Calculations on a neutral Sn vacancy in Hf4AuSnN2 (P-6m2) (32-atom cell, from the pure elements) with HSE06 (remark: doubtful: it includes the strain energy of another functional's geometry) yield a defect formation energy of 1.7 eV.
Calculations on Na2TlGaSe4 (I-42m) with r²SCAN+rVV10 yield an EFG Vzz (Na) of -0.43 ×10²¹ V/m², an electric field gradient asymmetry η at the sodium nucleus of 0.33, a Na quadrupolar coupling magnitude of 1.09 MHz, a maximum sodium nuclear quadrupole resonance (NQR) frequency of 0.552 MHz, an EFG Vzz (Tl) of -12.4 ×10²¹ V/m² and an electric field gradient asymmetry η at the thallium nucleus of 0.00.
Calculations on ScSnTe3 (P21/m) with HSE06 yield a computed band gap of 0.0 eV.
Calculations on the (110) surface of Ba2Sn3O8 (C2/m) (ending in O over O and Ba) with r²SCAN yield a surface formation energy of 0.9 J/m².
With HSE06, we obtain for Ba8Te4Se3S (#166) a computed fundamental gap including spin–orbit effects of 2.11 eV.
With r²SCAN, we obtain for K2LiVO4 (#12) an upper limit of the phonon spectrum of 919 cm^-1, a highest Γ-point LO phonon wavenumber of 919 cm^-1, an average phonon wavenumber of 336 cm^-1, a Debye temperature from the first moment of the phonon density of states of 645 K, a largest frequency gap in the phonon band structure of 273 cm^-1 and a zero-point energy of 62.5 meV atom⁻¹.
Calculations on dicopper antimonide (#12) with r²SCAN+rVV10 yield an unscreened Drude ħω_p of 6.22 eV, a lowest principal unscreened plasma frequency of 5.28 eV, a lowest plasmon energy of 14.98 eV, a −Re(ε)/Im(ε) at a wavelength of 633 nm of 0.69, a solar absorptance of an opaque sample of 30 % and a T_lum (film thickness 10 nm) of 26 %.
Calculations on LaMg2PtGe (#107) with r²SCAN yield an unscreened Drude ħω_p of 4.38 eV, a lowest principal unscreened plasma frequency of 4.22 eV, a lowest plasmon energy of 12.34 eV, a −Re(ε)/Im(ε) at a wavelength of 633 nm of 0.25, a solar absorptance of an opaque sample of 44 % and a T_lum (film thickness 10 nm) of 26 %.
With HSE06+D3, we obtain for Na2SO3 (P-3) a cell volume per atom of 12 Å³/atom. As measured, Na2SO3 (P-3) has a volume of 13.10 Å³/atom (diffraction).
Calculations on ZrTi3N4 (#65) with MACE-MPA-0 (machine-learned potential) yield a formation enthalpy of -1.7 eV atom⁻¹.
Calculations on SrZrPd2 (#123) with r²SCAN+D3(BJ) yield a N(E) within ~0.4 eV of EF of 0.571 states/eV per atom.
Calculations on Ca4H6BrCl (C2/m) (-0.75% biaxial strain in the (010) plane) with PBEsol (remark: without LO-TO splitting) yield a top zone-centre optical mode of 1133 cm^-1.
Calculations on HfRhPd2 (P4/mmm) with r²SCAN yield a Bader partial charge averaged over Hf sites of 1.81 e, a Bader partial charge averaged over Rh sites of -0.64 e and a Bader partial charge averaged over Pd sites of -0.58 e.
With r²SCAN, we obtain for the (013) surface of BaSr2FeO5 (Immm) (ending in O over SrO) a vacuum work function of 3.8 eV.
With r²SCAN+rVV10, we obtain for Pnma YAlO3(001) on P-31m SrSb2O6(10-11) a work of separation W_sep of 1.19 J/m², a minimum distance across the interface d_min of 1.90 Å and an interface dipole potential step ΔV of 0.13 eV.
With r²SCAN, we obtain for Fr2AlTe3O12 (#166) a total spin moment M_spin with spin–orbit coupling (SOC) of 1.00 μB per formula unit.